First-principles data

| crystal | space group | case | method | volume [Å³ per atom] | measured |
|---|---|---|---|---|---|
| cubic PaNi | Fd-3m, No. 227 | - | DFT (r2SCAN) | 16.9 | - |
| CsSrI3 | R-3 | - | hybrid DFT (HSE06) | 56.0 | - |
| Ti2Ag | I4/mmm | +3% biaxial strain in the (001) plane | DFT (r2SCAN) | 17.4 | - |
| rock-salt RbCl | Fm-3m | - | DFT (LDA) | 32.5 | volume = 35.63 Å³/atom (diffraction) |
| tetragonal BeH2 | P42/mnm, No. 136 | - | DFT (r2SCAN) | 5.7 | BeH2 (Ibam): volume = 8.09 Å³/atom (diffraction) |
| trigonal SrMg2N2 | P-3m1, No. 164 | +0.8% biaxial strain parallel to (0001) | PET-OMAD-S (machine-learned potential) | 14.4 | - |
| B-phase VO2 | - | - | DFT-PBE | 11.4 | volume = 11.42 Å³/atom (diffraction) |
| RbSbSe3 | C2/m | - | optB86b-vdW | 36.6 | - |
| Th3Pt4 | R-3 | - | DFT (r2SCAN) | 22.7 | - |
| melilite-type Ba2CoSi2O7 | - | - | DFT-PBEsol | 15.0 | volume = 14.85 Å³/atom (293 K, diffraction) |
| cubic perovskite CsCaF3 | Pm-3m | - | RPBE | 20.0 | - |
| CrBe2 | P63/mmc | - | DFT (r2SCAN) | 9.5 | - |
| zinc-blende CdSe | - | - | AM05+U | 28.5 | CdSe (P63mc): volume = 28.05 Å³/atom (diffraction) |
| ZrSiC2 | P3m1 | - | DFT (r2SCAN) | 13.4 | - |
| cubic Mg2AgAu | Fm-3m, No. 225 | - | DFT (r2SCAN) | 17.6 | - |
| zinc-blende BeS | F-43m, No. 216 | - | PET-OMAD-S (machine-learned potential) | 14.2 | - |